HSE06 hybrid DFT run on triclinic C8H10F2N6O3 (P-1) finished: computed minimum direct energy gap = 4.05 eV, computed Eg^SOC = 3.96 eV
DFT (PBEsol) run on ilmenite-type ZnGeO3 (R-3) finished: computed minimum direct energy gap = 2.54 eV
HSE06 hybrid DFT run on monoclinic In4S3 (P2/m) finished: computed minimum direct energy gap = 1.41 eV
HSE06 hybrid DFT run on rhombohedral V3Tl2CsF12 (R-3m) finished: computed minimum direct energy gap = 3.18 eV, computed Eg^SOC = 3.18 eV
HSE06 hybrid DFT run on cubic BaF2 finished: computed minimum direct energy gap = 8.87 eV; vs measured: smallest direct gap = 11.0 eV (fluorite, single crystal, Γ15-Γ1 interband transition, above exciton peak, reflection spectra)
HSE06 hybrid DFT run on monoclinic SrAgCsBr4 (P21/m) finished: computed minimum direct energy gap = 4.27 eV, computed Eg^SOC = 4.15 eV
r2SCAN+U run on triclinic CuAg2LiCl6 (P1) finished: computed minimum direct energy gap = 0.32 eV
r2SCANh run on orthorhombic V2O5 (Pnma) finished: computed minimum direct energy gap = 3.47 eV, density ρ = 3.36 g/cm^3, E_compound − E_competing phases = 19 meV/atom; vs measured: V2O5 (Pmmn): smallest direct gap = 2.3 eV (powder, diffuse reflectance); V2O5 (α, Pmmn): density = 3.4 g/cm³
HSE06 hybrid DFT run on monoclinic Tl5FrBr6 (C2/m) finished: computed minimum direct energy gap = 3.39 eV, computed Eg^SOC = 3.07 eV, computed SOC-corrected minimum direct gap = 3.12 eV
HSE06 hybrid DFT run on hexagonal BaLiSb (P63/mmc) finished: computed minimum direct energy gap = 1.46 eV, density ρ = 4.63 g/cm^3, E_compound − E_competing phases = -65 meV/atom
r2SCAN+rVV10 run on hexagonal NaCs5As2 (P63/mmc) finished: computed minimum direct energy gap = 0.56 eV
HSE06 hybrid DFT run on ordoñezite (ZnSb2O6) finished: computed minimum direct energy gap = 2.84 eV; vs measured: band gap = 3.38 eV (tri-rutile, single crystal, optical absorption)
HSE06 hybrid DFT run on monoclinic VPuRbS4 (P21/m) finished: computed minimum direct energy gap = 1.62 eV
HSE06 hybrid DFT run on monoclinic In2MgCu2S5 (Cm) finished: computed minimum direct energy gap = 1.29 eV, computed Eg^SOC = 1.29 eV
HSE06 hybrid DFT run on orthorhombic MoFe2O6 (Cmc21) finished: computed minimum direct energy gap = 3.66 eV, density ρ = 3.76 g/cm^3, E_compound − E_competing phases = 57 meV/atom
r2SCAN+U+rVV10 run on CrHCl4 (C2/c) finished: computed minimum direct energy gap = 2.89 eV
HSE06 hybrid DFT run on rhombohedral RbBS2 (R-3c) finished: computed minimum direct energy gap = 3.86 eV, computed Eg^SOC = 3.85 eV
r2SCAN meta-GGA run on cubic Zn4RhY (F-43m) finished: computed minimum direct energy gap = 0.93 eV
HSE06 hybrid DFT run on rhombohedral ZnCdSeS (R3m) finished: computed minimum direct energy gap = 1.63 eV, computed Eg^SOC = 1.49 eV, computed SOC-corrected minimum direct gap = 1.49 eV; vs measured: Cd0.5Zn0.5S0.5Se0.5 (wurtzite, P63mc): band gap = 2.43 eV (film, 300 K, optical transmission)
r2SCAN+U run on monoclinic V5Li7O12 (C2/m) finished: computed minimum direct energy gap = 0.82 eV
HSE06 hybrid DFT run on RbCuF4 (P21/c) finished: computed minimum direct energy gap = 3.31 eV, computed Eg^SOC = 3.07 eV
HSE06 hybrid DFT run on Zn3MoN4 (Pmn21) finished: computed minimum direct energy gap = 3.68 eV, computed Eg^SOC = 3.39 eV, density ρ = 5.93 g/cm^3, E_compound − E_competing phases = -69 meV/atom
HSE06 hybrid DFT run on monoclinic CdSbP (C2) finished: computed minimum direct energy gap = 1.36 eV, computed Eg^SOC = 0.70 eV, computed SOC-corrected minimum direct gap = 1.27 eV
HSE06 hybrid DFT run on rhombohedral SnPu3Na3S8 (R-3m) finished: computed minimum direct energy gap = 0.71 eV
HSE06 hybrid DFT run on orthorhombic CeTeCl (Pnma) finished: computed minimum direct energy gap = 1.41 eV
HSE06 hybrid DFT run on orthorhombic BeAg2SiO4 (C2221) finished: computed minimum direct energy gap = 2.88 eV
HSE06 hybrid DFT run on trigonal PdMnTeO6 (P-31c) finished: computed minimum direct energy gap = 2.47 eV, computed Eg^SOC = 2.45 eV
HSE06 hybrid DFT run on monoclinic Fe3P4O16 (P21/c) finished: computed minimum direct energy gap = 0.48 eV
HSE06 hybrid DFT run on orthorhombic SnAlCuSe4 (Imma) finished: computed minimum direct energy gap = 0.87 eV, computed Eg^SOC = 0.67 eV, computed SOC-corrected minimum direct gap = 0.74 eV; vs measured: SnAlCuSe4 (tetragonal): band gap = 1.9 eV
HSE06 hybrid DFT run on triclinic SnHgAg2TeS3 (P1) finished: computed minimum direct energy gap = 0.94 eV
r2SCAN+rVV10 run on trigonal Y2Rb2TeSe3 (P3m1) finished: computed minimum direct energy gap = 2.43 eV, computed Eg^SOC = 1.33 eV
HSE06 hybrid DFT run on rhombohedral FeNi2AsO6 (R3) finished: computed minimum direct energy gap = 3.09 eV